DFT results

compound; symmetry; system; experiment; functional; volume [Å³/atom]
Cs2LiBiBr6; Fm-3m, No. 225; -; -; r²SCAN+rVV10; 33.9
IrNiCu; I4mm, No. 107; -; -; SevenNet-0 (machine-learned potential); 12.4
Hg2ZnTe3; Cc; -; -; r2SCAN; 32.9
indium selenoiodide; P3m1, No. 156; -; InSeI (I41/a): volume 36.45 Å³/atom (diffraction); r²SCAN+rVV10; 31.1
Nb3TeSe; Fmm2, No. 42; -; -; r²SCAN+D3(BJ); 20.9
Er6MnAl5O18; P-1, No. 2; -; -; r2SCAN; 10.2
CoNi5S8; F-43m; +2.4% uniaxial strain along [110]; -; r2SCAN; 14.7
Ta3Nb3As3Sb2P; C2, No. 5; under an applied pressure of 6 GPa; -; r²SCAN+SOC; 17.8